Within r2SCAN + SOC, electrons in 2H-MoTe2 (space group P63/mmc) (remark: The undoped crystal's own electrons and holes change the coefficient by 10 μV/K or more up to 10¹⁹ per cm³ at 900 K, and the second set's often at heavier doping and lower temperature too. Those values hang on the gap, and on giving electrons and holes the same relaxation time. r2SCAN usually makes a gap too narrow. HSE06 gives these bands a gap of 1.15 eV) is found to have a 300 K Seebeck coefficient when doped to 1e+18 carriers per cubic centimeter of -585 μV/K, a 300 K Seebeck coefficient when doped to 1e+19 carriers per cubic centimeter of -388 μV/K, a 300 K Seebeck coefficient when doped to 1e+20 carriers per cubic centimeter of -204 μV/K and a 300 K Seebeck coefficient when doped to 1e+21 carriers per cubic centimeter of -79 μV/K.
MgSi4C4O (space group P3m1) was studied in an optimally tuned hybrid, where its calculated bandgap energy equals 2.53 eV.
Within r²SCAN, Ni2Ir (space group P-6m2) is found to have an electronic density of states near the Fermi level (within about 0.2 eV) of 1.313 states/eV per atom, a spin polarization around the Fermi energy of -65.49 % and a largest on-site spin moment of 0.945 μ_B.
Within r²SCAN, Dy4Rh7Ge6 (space group Im-3m) is found to have a maximum phonon frequency of 255 1/cm, a phonon band centre of 155 1/cm, a Debye temp. (from avg. phonon frequency) of 298 K, a largest frequency gap in the phonon band structure of 20 1/cm, a zero-point energy (ZPE) of 28.9 meV per atom and a specific heat at constant volume at 298 K of 0.223 J g⁻¹ K⁻¹.
Within r²SCAN, YRhWO6 (space group P2_1) is found to have a density ρ of 6.25 g/cc, an energy above the convex hull of competing phases of 127 meV per atom and an atomisation energy per atom of 6.15 eV/atom.
Ca3Ni3PdO8 (space group R-3m) was studied in r2SCAN+U, where its root-mean-square displacement of Ca along one axis at 0 K equals 0.045 angstrom, its root-mean-square displacement of Ni along one axis at 0 K equals 0.040 angstrom, its root-mean-square displacement of Pd along one axis at 0 K equals 0.029 angstrom and its root-mean-square displacement of O along one axis at 0 K equals 0.053 angstrom.
TlAgMoS4(100) surface (space group I-4) was studied in r2SCAN+rVV10, where its surface IP equals 6.12 eV.
Bi3GaO6 (space group Cmc2_1) was studied in r²SCAN, where its upper bound on the polarization switching barrier equals 214 meV per atom, its polar double-well depth (upper bound) equals 60.1 meV per atom, its ideal polarisation reversal field (upper limit) equals 747 MV/cm and its energy of the nonpolar reference structure relative to the polar phase equals 171 meV per atom.
Within r²SCAN, BaZn2Si2 (space group I4/mmm) is found to have a percent change in lattice parameter a per 1% change in volume of 0.35 and a per cent change in c-axis length for a unit-cell volume change of 1 per cent of 0.31.
an Ir3Co/a-ZrO2 stack was studied in r2SCAN with HSE06 band edges (remark: a learned potential made the glass; doubtful), where its p-SBH equals 3.069 eV.
Within HSE06 + SOC, BiOSe (space group I4/mmm) is found to have a Seebeck coefficient S (undoped, DOS scattering, 600 K) of -713 μV/K and a Seebeck coefficient S (undoped, DOS scattering, 900 K) of -486 μV/K.
Within r2SCAN+rVV10, C36 MgNi2 (space group P63/mmc) is found to have a V/N of 12.7 Å^3/atom. Experimentally, it has a volume of 13.29 Å³/atom (diffraction).
Within r2SCAN+rVV10, CsHgNpTe3 (space group Cmcm) is found to have a m_e* of 0.36 m_0.
Within r²SCAN, Mn5Co3 (space group Cmmm) is found to have a saturation magnetisation μ_0M_s of 1.67 T and a spin polarization at E_F of 87 %.
Within r²SCAN, V2MoFe(100) surface (space group Fm-3m) (top layer MoFe, then 2 V and, on the other side, top layer 2 V, then MoFe) is found to have a mean E_surf of 2.93 J/m² and a mean tensile surface stress averaged over in-plane directions of 1.4 N/m.
A neutral Hf vacancy in HfTiN2 (space group I41/amd) (32-atom cell) was studied in GGA-PBEsol, where its reflectance (589 nm) equals 34.51 %, its real part of the complex refractive index at 589 nm equals 1.118, its real part of the complex refractive index at 193 nm equals 2.211 and its optical extinction coefficient at a wavelength of 193 nm equals 1.736.
ScZr3Co8 (space group R3m) was studied in r²SCAN (remark: metallic, and in good metals electrons carry most of the heat), where its Pugh's ratio B/G equals 2.13, its speed of sound (longitudinal) equals 5.72 km/s, its shear wave velocity equals 3.08 km/s, its average sound velocity equals 3.44 km/s, its T_Debye equals 426 K and its minimum phonon thermal conductivity equals 1.1 W/m·K.
RaAg2F8 (space group I-4) was studied in r²SCAN, where its net magnetization equals 0.00 μB per atom.
Within r2SCAN+rVV10, (NO)(BrF4) (space group I4cm) is found to have an E_hull of 0.0 meV per atom, an atomisation energy per atom of 2.63 eV/atom and a density ρ of 3.09 g/cc.
ZrPd6Sn (space group P4/mmm) was studied in r²SCAN, where its optical absorption per unit volume of a small spherical particle in water between 400 and 700 nm equals 11 μm²/μm³ and its optical absorption per unit volume of a small spherical particle in water between 700 and 1350 nm equals 3.0 μm²/μm³.
Within BLYP, Fe2Co3In (space group C2/m) (remark: doubtful: it includes the strain energy of another functional's geometry) is found to have a formation energy from the elements of 0.20 eV/atom.
Within r²SCAN, BaFeN3 (space group Pmc2_1) is found to have a formation energy from the elements of -0.43 eV/atom.
Within r²SCAN, Ba2Au3Sn4Ge (space group P-4m2) is found to have a bulk modulus of 62 GPa.
Within r2SCAN+rVV10, the 121Sb Mössbauer resonance in BaPdSb2 (space group Cmcm) is found to have an average isomer shift relative to InSb of -0.54 mm/s.